Calculated properties

the study of a defect (r2SCAN+rVV10, against HSE06's band edges) gives a Li interstitial in As1 Cd2 Sb3 Sn2 (space group C2, No. 5) a defect's formation energy in mid-gap, under the growth that favours it of 0.34 eV and an interstitial's formation energy in mid-gap, from its element of -0.92 eV.

r2SCAN+rVV10 predicts that Br4 Cl2 Cs2 Np1 (space group C2/m, No. 12) has a distance to the next valence band of its spin of 0.00 eV.

r2SCAN+rVV10 gives the rubidium mercury plutonium sulfide RbHgPuS3 (space group Cmcm, No. 63) a field gradient Vzz (Rb) of 1.56 ×10²¹ V/m², a quadrupole coupling size (Rb) of 5.03 MHz and a highest NQR line (Rb) of 2.52 MHz.

r²SCAN predicts that Mg3Ru2PtSn3 (space group P-62m) has a mean Bader basin volume (Mg) of 5.6 Å³, a mean Bader basin volume (Ru) of 23.2 Å³, a mean Bader basin volume (Pt) of 29.0 Å³ and a mean Bader basin volume (Sn) of 22.4 Å³.

GGA-PBEsol predicts that Zr2Ti2C3N (space group R-3m) has a calculated band gap of 0.00 eV.

r2SCAN+D3(BJ) gives a 2D sheet of Cl2 P1 Rh1 (space group P3m1, No. 156) (2 layers) a cleavage energy of 0.33 J/m².

r2SCAN+rVV10 with HSE06 band edges predicts that I4/mmm BaO2(110) on R-3m MgB9N(10-11) has a valence offset (film less substrate) of -0.71 eV and a conduction offset (film less substrate) of 0.79 eV.

r²SCAN gives a neutral In vacancy (site 1 of 3) in RhIn6 (space group P4/mmm) (28-atom cell) a density of states within about 0.4 eV of the Fermi level of 0.449 states/eV per atom.

HSE06+D3 predicts that NbF5 (niobium(V) fluoride) (space group P4/n, No. 85) (at 4.5 GPa) has a volume of 12.1 Å³ per atom. As measured, NbF5 (C2/m) at ambient pressure has a volume of 14.72 Å³/atom (diffraction).

HSE06 + spin-orbit coupling gives electrons in CuGeSiP3 (space group Cm) a highest power factor over relaxation time (300 K) of 12 ×10¹⁰ W/(m K² s), a highest power factor over relaxation time (600 K) of 42 ×10¹⁰ W/(m K² s) and a highest power factor over relaxation time (900 K) of 83 ×10¹⁰ W/(m K² s).

GGA-PBEsol predicts that C1 Ge3 Si3 Sn1 (space group P3m1, No. 156) has a density of states within about 0.2 eV of the Fermi level of 0.064 states/eV per atom.

r2SCAN+rVV10 predicts that Ag1 C2 Sb1 (space group C2/m, No. 12) has a density of 6.41 g/cm³, an energy above competing phases of 49 meV/atom, a cohesive energy of 5.30 eV/atom and a states at Fermi level of 0.17 per eV per atom.

HSE06 + spin-orbit coupling predicts that the junction between Si0.5625Ge0.4375 and Si0.875Ge0.125 (substrate: Si(001)) has an electron barrier from the first layer into the second of -0.117 eV, a hole barrier from the first layer into the second of 0.322 eV, a calculated first layer's gap of 0.816 eV and a calculated second layer's gap of 1.022 eV.

r²SCAN predicts that intermetallic SrPt3Sn2 (space group P6/mmm, No. 191) has a reflectance (450 nm) of 44 %, a reflectance (550 nm) of 49 %, a reflectance (633 nm) of 60 % and a reflectance (650 nm) of 60 %.

r2SCAN+rVV10 gives Nb2AlC (0001) [P63/mmc] grown on potassium magnesium fluoride (100) [Pm-3m] a shortest distance across of 2.39 Å and an interface dipole of 2.32 eV.

r²SCAN gives the yttrium nickel boride Y4NiB14 (space group P4/mnc, No. 128) a states at the Fermi level of 0.13 per eV per atom.